Calculated properties

## InAl4N5 (R-3m)
GGA-PBEsol results
volume per atom: 9 Å^3/atom

## cubic Ga₄Cr (Im-3m)
HISS results
volume per atom: 17 Å^3/atom

## rhombohedral SnMg (R-3m)
r²SCAN results
volume per atom: 24 Å^3/atom

## tetragonal Ga₂AgSbTe₂ (I-4m2)
GGA-PBEsol results
volume per atom: 30 Å^3/atom

## U2Ti (P6/mmm)
r²SCAN results
volume per atom: 18 Å^3/atom

## monoclinic ordered Hf₀.₇₅Zr₀.₂₅Ru (C2/m)
PET-OMAD-S (machine-learned potential) results
volume per atom: 17 Å^3/atom

## monoclinic Ir₂Ba₂SO₃ (Pm)
MACE-MPA-0 (machine-learned potential) results
volume per atom: 19 Å^3/atom

## Mg3Fe4V6O24 (P-1)
r²SCAN+U results
volume per atom: 12 Å^3/atom

## trigonal Ga₃AuSc₂ (P3m1)
GGA-PBEsol results
volume per atom: 18 Å^3/atom

## monoclinic AgYCaSe₃ (P2₁/m)
r²SCAN results
volume per atom: 25 Å^3/atom

## tetragonal RuIr₅Ta₂Si₄ (I4/mmm)
rev-vdW-DF2 results
volume per atom: 14 Å^3/atom

## monoclinic GaAl₂Zr₆C₃ (C2/m)
r²SCAN results
volume per atom: 17 Å^3/atom

## trigonal Al₂CuLa₃O₉ (P-3m1)
r²SCAN results
volume per atom: 11 Å^3/atom

## cubic PdErSb (F-43m)
r²SCAN results
volume per atom: 23 Å^3/atom

## tetragonal Mg₄CsSbAs₂ (P4/mmm)
MACE-MPA-0+D3(BJ) (machine-learned potential) results
volume per atom: 28 Å^3/atom

## Cd2P2Se6 (C2/c)
r²SCAN+rVV10 results
volume per atom: 26 Å^3/atom

## cubic AlAu₃ (Pm-3m)
r²SCAN results
volume per atom: 17 Å^3/atom

## V0.75Ir0.25O2 (Pmma), random alloy
r²SCAN+U results
remark: The cell didn't keep the structure that is given, since the atoms of one kind of site moved 0.10 Å together, so its values are those of a distorted form
volume per atom: 10 Å^3/atom

## cubic spinel cadmium chromite
B3LYP results
volume per atom: 12 Å^3/atom
measured: volume = 11.34 Å³/atom (diffraction)

## monoclinic In₅Ag₃ (Cm)
HSE results
volume per atom: 23 Å^3/atom

## epsilon-indium monoselenide, +1% uniaxial strain along [11-20]
rVV10 results
volume per atom: 31 Å^3/atom

## rhombohedral CdSn₄SeTe₄ (R3m)
r²SCAN results
volume per atom: 31 Å^3/atom

## monoclinic FeBeGe₂O₆ (C2/c)
r²SCAN+U results
volume per atom: 11 Å^3/atom

## triclinic C₁₉H₁₅N₃O₂ (P-1)
r²SCAN+rVV10 results
volume per atom: 9 Å^3/atom